Simulation summary

* AlSb (F-43m): r²SCAN with independent particles and G0W0's gap spread of the onset of absorption between polarisations 0.00 eV, electronic permittivity by independent particles 9.57, limiting solar efficiency of a film 500 nm thick 9.4 %, absorption coefficient at 589 nm 0.00 per μm [measured: electronic permittivity = 10.24]
* LiCuIn2Te4 (I-4): r²SCAN with independent particles and HSE06's gap spread of the onset of absorption between polarisations 0.01 eV, electronic permittivity by independent particles 7.93, limiting solar efficiency of a film 500 nm thick 25.8 %, absorption coefficient at 589 nm 3.98 per μm
* Na4CaCd3Zr2O10 (P-1), gap: HSE06, wavelength: 589, thickness: 500: r²SCAN with independent particles and HSE06's gap spread of the onset of absorption between polarisations 0.37 eV, absorption coefficient at 589 nm 0.00 per μm, limiting solar efficiency of a film 500 nm thick 0.0 %, electronic permittivity by independent particles 3.68, Abbe number 31.9
* Ti3O4 (C2/m): r²SCAN+U with independent particles and r²SCAN+U's gap spread of the onset of absorption between polarisations 0.15 eV, electronic permittivity by independent particles 9.99, absorption coefficient at 589 nm 36.90 per μm, limiting solar efficiency of a film 30 nm thick 8.3 %
* BaCoTeO6 (P312), gap: own, wavelength: 589, thickness: 500: r²SCAN+U+rVV10 with independent particles and r²SCAN+U+rVV10's gap spread of the onset of absorption between polarisations 0.18 eV, absorption coefficient at 589 nm 1.87 per μm, limiting solar efficiency of a film 500 nm thick 22.5 %, electronic permittivity by independent particles 5.01
* FeMoO3 (R32): r²SCAN+U with independent particles and r²SCAN+U's gap spread of the onset of absorption between polarisations 0.01 eV, electronic permittivity by independent particles 6.70, absorption coefficient at 589 nm 9.91 per μm, limiting solar efficiency of a film 30 nm thick 11.9 %